DFT results

Compound; Space group; System; Method; Remark; Result; lab value
Bi2CuHfS5; Cmc21; -; r2SCAN+rVV10; -; "S 3p PDOS per atom integrated over occupied states 4.7; occupied S 3p band centre relative to EF -4.13 eV"; -
CrSb2; Pnnm; (010) surface, ending in Sb over Cr; DFT-r2SCAN; -; local magnetic moment of the topmost Cr atoms 3.54 Bohr magnetons; -
Sm2Zr3O9; P-1; -; DFT-r2SCAN; -; "crystallographic density Dx 6.62 g/cm^3; formation energy with respect to competing phases 27 meV per atom"; -
Ga8Pt3Ca3; Immm; -; DFT-r2SCAN; -; "absorption cross section per unit volume of a small sphere in water from 400 to 700 nm 15 μm²/μm³; absorption cross section per unit volume of a small sphere in water from 700 to 1350 nm 5.1 μm²/μm³"; -
Be4LiBN4; R-3m; -; DFT-r2SCAN; -; volume per atom 7.6 Å³ per atom; -
Fe11Si5(1 0 0) surface; Pm-3m; Fe2Si2 termination above 4 Fe; DFT-r2SCAN; -; work function 4.05 eV; -
B19 WIr; Pmma; (001) surface, ending in Ir over W; DFT-r2SCAN; -; work function 5.11 eV; -
scheelite-type YVO4; I41/a; -; GW (G0W0@r2SCAN); -; "calculated minimum direct band gap 4.80 eV; QP weight at the VBM 0.74; quasi-particle pole strength at the conduction band bottom 0.74; calculated Eg^SOC 4.80 eV; calculated min. direct gap (incl. SOC) 4.80 eV"; YVO4 (I41/amd): band gap = 3.7 eV (phosphor host, Eu activated), optical gap = 3.78 eV (at an unstated temperature, by optical absorption, on a single crystal)
Cu7Y2; R-3m; -; DFT-r2SCAN; -; D(EF) 0.62 per eV per atom; -
C9H10ClNO5S; P-1; -; r2SCAN+rVV10; -; "S NQCC (absolute value) 34.3 MHz; highest zero-field quadrupole resonance frequency of the S nuclei 17.7 MHz; Vzz(Cl) 37.0 ×10²¹ V/m²; EFG asymmetry (Cl) 0.22; Cl NQCC (absolute value) 73.1 MHz; highest zero-field quadrupole resonance frequency of the Cl nuclei 36.8 MHz"; -
Bi4Hf; P4/mcc; -; r2SCAN+rVV10; -; "Vzz(Hf) -17.4 ×10²¹ V/m²; EFG asymmetry (Hf) 0.00; Hf NQCC (absolute value) 1422 MHz; highest zero-field quadrupole resonance frequency of the Hf nuclei 305 MHz; Vzz(Bi) -76.5 ×10²¹ V/m²; EFG asymmetry (Bi) 0.47"; -
strontium aluminum tantalate; I4/m; on the lattice of Sr2AlBiO6; DFT-HSE06; doubtful; lowest q = 0 optical phonon frequency ν_opt (minus sign if imaginary) 48.01 cm-1; -
Mg5Eu; F-43m; -; DFT-r2SCAN; -; net magnetic moment μ 1.25 μB per atom; -
Al2Si2O7; C2/c; interstitial Si; r2SCAN with HSE06 band edges; -; "zero-phonon transition energy for hole capture by the q = 0 defect 4.00 eV; relaxation energy for hole capture in charge state 0 1.68 eV; luminescence band maximum for radiative capture of a hole by the defect with charge 0 2.32 eV; full width at half maximum of the emission band at room temperature for hole capture at charge 0 0.84 eV"; -
NpULi2N4; I-4m2; -; DFT-r2SCAN; -; "electron effective mass for density of states calculations 13 m_0; NC (300 K) 1.2e+21 per cm³; spacing of the two lowest conduction bands in the spin channel of the CBM 0.00 eV; hole eff. mass 6.8 m_0; m*_DOS,h 6.7 m_0; effective density of states in the valence band at room temperature 4.3e+20 per cm³"; -
PuMn2Na3O6; C2/m; -; r2SCAN+U; -; E_f -2.28 eV/atom; -